crystal & space group & case & functional & remark & result & observed \\
\hline
LaF$_3$ & Pnma & - & r2SCAN shifted to the HSE06 gap & - & direct absorption onset at α = 1 μm⁻¹ 9.79 eV; theoretical optical absorption onset relative to E$_g$ 0.05 eV; direct absorption onset at α = 10 μm⁻¹ 9.87 eV; α$_{dir}$(589 nm) 0.00 per μm; ideal solar cell efficiency for a 0.5 μm thick absorber with direct absorption only 0.0 % & - \\
Ti7SiN8 & Fm-3m & dilute Cu solute & r2SCAN & it replaces Si & solution enthalpy at the solid solubility limit -0.03 eV; ΔV 3.1 Å³ per solute atom & - \\
t-Fe$_3$B & I$\bar{4}$ & - & r2SCAN & - & Drude plasma energy ħΩ_p 3.16 eV; RMS Fermi velocity 2.71 ×10⁵ m/s; product of resistivity and mean free path 17.5 ×10⁻¹⁶ Ω m²; minimum plasma frequency 3.08 eV; largest principal plasma frequency 3.32 eV; resistivity–mean free path product along the best axis 17.1 ×10⁻¹⁶ Ω m² & - \\
Sc$_2$Pd$_3$Au$_2$ & C2/m & - & r2SCAN & - & compression modulus 143 GPa & - \\
Ta$_2$NiS$_5$ & Cmcm & - & LDA & - & theoretical band-gap energy 0.0 eV & band gap 0.27 eV (orthorhombic layered Cmcm, single crystal, infrared spectroscopy) \\
non-crystalline LaO (atomic ratio La:O = 40:60) & - & substitutional germanium impurity at the lanthanum site, mean of the individual site values & r2SCAN & the same calculation in HSE06 failed its lab check; a learned potential made the glass & trap level E$_t$ − E$_v$ (0/+1) 3.18 eV; trap level E$_t$ − E$_v$ (-1/0) 1.32 eV; trap level E$_t$ − E$_v$ (-1/+1) 2.25 eV & - \\
KVPO$_4$·H$_2$O & Pmn2$_1$ & - & r2SCAN+U & - & electron DOS mass m$_{de}$ 0.49 m_e; N$_c$ at 300 K 8.6e+18 cm⁻³; energy separation to the next conduction band of the same spin 1.09 eV; hole effective mass m$_h$* 15 m_e; hole DOS mass m$_{dh}$ 12 m_e; valence-band effective DOS at 300 K 9.9e+20 cm⁻³ & - \\
VFe4Rh & Cmmm & - & r2SCAN & - & electron occupation of the 3d subshell per vanadium atom 3.9; vanadium 3d band centre (filled states only, Fermi level at zero) -2.45 eV; electron occupation of the 3d subshell per iron atom 6.7; iron 3d band centre (filled states only, Fermi level at zero) -3.07 eV; electron occupation of the 4d subshell per rhodium atom 8.4; rhodium 4d band centre (filled states only, Fermi level at zero) -3.42 eV & - \\